Values from experiment

Ce2Sb3Pd9 (Cmcm, 56 atoms per cell, diffraction) was studied experimentally, and its conventional cell volume equals 1035 Å³.
KNbO3 (cubic, Pm-3m, Z = 1, 1180 K) was studied experimentally, and its conventional cell volume equals 65.55 Å³.
UO3 (ReO3 type, Pm-3m, Z = 1, unstable phase) was studied experimentally, and its conventional cell volume equals 71.78 Å³.
As measured, K2Zr3OF12 (R-3m, hexagonal axes, Z = 6, diffraction) is found to have a conventional cell volume of 1478 Å³.
Rb2NaVF6 (Fm-3m, Z = 4) was studied experimentally, and its conventional cell volume equals 607.2 Å³.
As measured, ThFe4As12 (filled skutterudite, Im-3, 34 atoms per cell, single crystal) is found to have a conventional cell volume of 571.2 Å³.
TbSb (Fm-3m, Z = 4, diffraction) was studied experimentally, and its conventional cell volume equals 236.1 Å³.
As measured, CaCO3 (calcite, R-3c, hexagonal axes, 30 atoms per cell) is found to have a conventional cell volume of 368.9 Å³.
As measured, NdCuSe2 (P21/c, Z = 4, diffraction) is found to have a conventional cell volume of 348.9 Å³.
As measured, TaSe2 (4Hc, P63mc, Z = 4) is found to have a conventional cell volume of 261 Å³.